First-principles data

Experimentally, GeO2 (amorphous) has a Poisson's ratio of 0.21 and a Debye temperature of 307 K (from elastic constants, sound velocities). Experimentally, GeO2 (rutile, P42/mnm) has a longitudinal speed of sound of 8.56 km/s (293 K, Hill average of single-crystal elastic constants, ultrasonic pulse) and a transverse speed of sound of 4.9 km/s (298 K). When β-cristobalite-type GeO$_2$ (I$\bar{4}$2d, no. 122) is calculated with PBEsol, the elastic stiffness constant C$_{33}$ is 47.91 GPa, the elastic stiffness constant C$_{44}$ is 18.24 GPa, the Poisson's ratio (Hill) is 0.232, the polycrystalline longitudinal sound velocity is 3.744 km s⁻¹, the polycrystalline transverse sound velocity is 2.212 km s⁻¹ and the elastic Debye temperature θ$_D$ is 289.0 K.

When Ba$_4$(O$_2$)Br$_6$ (Cmc2$_1$, no. 36) is calculated with r2SCAN+rVV10, the density is 4.56 g/cm³, the decomposition energy ΔE$_d$ (compound minus competing phases) is 25 meV atom⁻¹ and the cohesive energy of the solid is 4.40 eV atom⁻¹.

We ran LDA on a sheet of In$_2$SeS (P$\bar{3}$m1, no. 164) (2 layers) and found that its cleavage energy E$_{cl}$ is 0.19 J m-2.

When CsTaMoO6 (Cc) is calculated with r²SCAN, the ΔE$_f$ is -2.62 eV atom⁻¹.

Experiment gives AgF2 (Pbca) a volume of 13.59 Å³/atom (diffraction). When AgF$_2$ (I4/mcm, no. 140) is calculated with r²SCAN, the average volume per atom is 13.8 Å³ per atom.

When ⅔ CN + ⅓ As on the C face of 3C-SiC(111) at −0.5% strain is calculated with LDA, the E$_{graft}$ is 0.194 eV per site, the ionization potential is 10.0 eV and the surface electron affinity is 8.72 eV.

When GaHf$_2$SbTe$_2$ (P$\bar{4}$m2, no. 115) is calculated with PBEsol, the square-wire resistivity ρ (w = 8 nm, T = 300 K) is 88.3 μΩ-cm.

As measured, LuBi2O4Cl (P4/mmm) has a volume of 16.18 Å³/atom (diffraction). We ran optB88-vdW on LuBi$_2$O$_4$Cl (P4/mmm, no. 123) and found that its average volume per atom is 17.1 Å³ per atom.

We ran r²SCAN on Ti$_2$Pd$_3$AgIn$_2$ (Pn$\bar{3}$m, no. 224) and found that its ΔE$_f$ is -0.47 eV atom⁻¹.

When AlScIn2N4 (R-3m) is calculated with r²SCAN, the direction-averaged hole mass m$_h$ (harmonic mean) is 0.593 m0.

We ran r²SCAN on Rb$_2$LiScF$_6$ (Fm$\bar{3}$m, no. 225) and found that its density is 3.90 g/cm³, its decomposition energy ΔE$_d$ (compound minus competing phases) is -7 meV atom⁻¹ and its cohesive energy of the solid is 4.84 eV atom⁻¹.

We ran PBEsol on Cs$_4$Pb$_4$Cl$_3$F$_9$ (P4mm, no. 99) and found that its ΔE$_f$ is -2.26 eV atom⁻¹.

As measured, TaNb (alloy, Im-3m) has an electron–phonon coupling constant of 0.708 (by McMillan's formula). When TaNb (Pm$\bar{3}$m, no. 221) is calculated with linear response in PBEsol, the total EPC strength is 1.09.

When cubic BAs (F-43m) (+1.5% biaxial strain in the (001) plane) is calculated with PBEsol, the average electron effective mass is 0.30 m0.

We ran PBEsol+D3(BJ) on B1 SrO (remark: doubtful) and found that its direction-averaged hole mass m$_h$ (harmonic mean) is 0.810 m0.

We ran PBE on RuSn$_2$ (Fm$\bar{3}$m, no. 225) and found that its ΔE$_f$ is -0.03 eV atom⁻¹.

When LiCuFe2Te4 (I-42m) is calculated with r²SCAN, the ΔE$_f$ is -0.26 eV atom⁻¹.

When PaNpF$_9$ (P422, no. 89) is calculated with r²SCAN, the density is 7.93 g/cm³, the decomposition energy ΔE$_d$ (compound minus competing phases) is 31 meV atom⁻¹ and the cohesive energy of the solid is 5.65 eV atom⁻¹.

We ran PBEsol on chalcopyrite CuBSe$_2$ (I$\bar{4}$2d, no. 122) (temperature: 300) and found that its lattice thermal conductivity enhancement on complete isotopic purification at 300 K (PBEsol) is 4.3 %.

In experiments on MgCuSb (F-43m), the volume is 19.55 Å³/atom (diffraction). We ran PET-OMAD-S (machine-learned potential) on half-Heusler MgCuSb and found that its average volume per atom is 19.5 Å³ per atom.

When Mg2CdZnO4 (P3m1) (+1.2% biaxial strain in the (11-20) plane) is calculated with PBE, the calculated E$_g$^dir is 0.757 eV.

We ran PET-OMat-S (machine-learned potential) on Ti2NbCN2 (I4/mmm) (remark: without LO-TO splitting) and found that its highest optical phonon frequency at Γ is 616 cm-1.

We ran r2SCAN, averaged at 300 K on RaZn$_2$P$_2$ (P$\bar{3}$m1, no. 164) and found that its mean hole effective mass m$_h$* is 0.45 m0.

When PbTe (NaCl type, Fm-3m) is measured, the formation enthalpy is -16.5 kcal/mol (298 K). When B2 PbTe is calculated with r2SCAN+rVV10, the ΔE$_f$ is -0.24 eV atom⁻¹.